HSE06 predicts that Cr1 Cu1 Se2 (No. 160) has a calculated least direct gap of 1.68 eV.

r2SCAN predicts that Cu1 Sc2 Si2(211) surface (No. 127) has a work function of 3.90 eV.

PET-OMAD-S (machine-learned potential) gives the (110) surface of Zr2NbIn (P4/mmm) (9.9 Å film) a surface energy of 1.60 J/m².

r²SCAN+rVV10 gives C2H4CdCl2N4 (No. 14) a field gradient Vzz (Cd) of 3.45 ×10²¹ V/m² and a field gradient's asymmetry (Cd) of 0.64.

r2SCAN gives Ca3 Ga8 (No. 71) a states at the Fermi level of 0.32 per eV per atom.

r2SCAN predicts that N4 Np1 Rb2 U1 (No. 10) has a magnetisation of 0.24 T and a spin polarisation at Fermi level of 100 %.

r2SCAN predicts that Ce5Tl3 (I4/mcm) has a magnetisation of 0.31 T.

r2SCAN gives Ni2 Sn1 Sr1 (No. 194) a unscreened plasma energy of free electrons of 5.13 eV, a least unscreened plasma energy over polarisations of 2.08 eV, a lowest plasmon of 11.79 eV, a sunlight absorbed by an opaque piece of 45 %, a daylight through a 10 nm film of 37 % and a width of hyperbolic range of 0.62 eV.

HISS+SOC gives a two-dimensional crystal of Hf2 S1 Se3 (No. 10) (1-layer) a calculated band gap of 1.52 eV. When bulk Hf2 S1 Se3 (alloy, P-3m1) is measured, the band gap is 1.35 eV (300 K, optical absorption edge).

r2SCAN predicts that Zr2BiAs (R3m) has a calculated band gap with spin-orbit coupling of 0.00 eV.

r2SCAN gives the (11-22) surface of SrPdWO6 (P312) (ending in half a plane of O over O, half a plane of O and SrPdW, from the bulk band edges) a surface ionization energy of 7.14 eV.

r2SCAN predicts that Fe5Sn (C2/m) has an energy of formation of 0.04 eV per atom.

HSE06 predicts that an interstitial hydrogen atom adjacent to a nitrogen substitutional on oxygen in β-Ga2O3 (remark: N_O–H_i(+5) may not be converged) has a transition level above valence band (+5/+3) of 0.70 eV and a transition level below conduction band (+5/+3) of 3.48 eV.

r²SCAN+rVV10 gives Cl5 Fr1 Sn2 (No. 140) a field gradient Vzz (Fr) of -0.75 ×10²¹ V/m², a field gradient's asymmetry (Fr) of 0.00, a field gradient Vzz (Sn) of 14.6 ×10²¹ V/m² and a field gradient's asymmetry (Sn) of 0.77.

r2SCAN predicts that Al1 Mo2 V1 (No. 131) has an absorption of a small sphere in water (400 to 700 nm) of 9.5 μm²/μm³ and an absorption of a small sphere in water (700 to 1350 nm) of 3.4 μm²/μm³.

r2SCAN predicts that BaCu2Ga5 (Immm) has a quadrupole coupling size (Cu) of 3.18 MHz and a highest NQR line (Cu) of 1.67 MHz.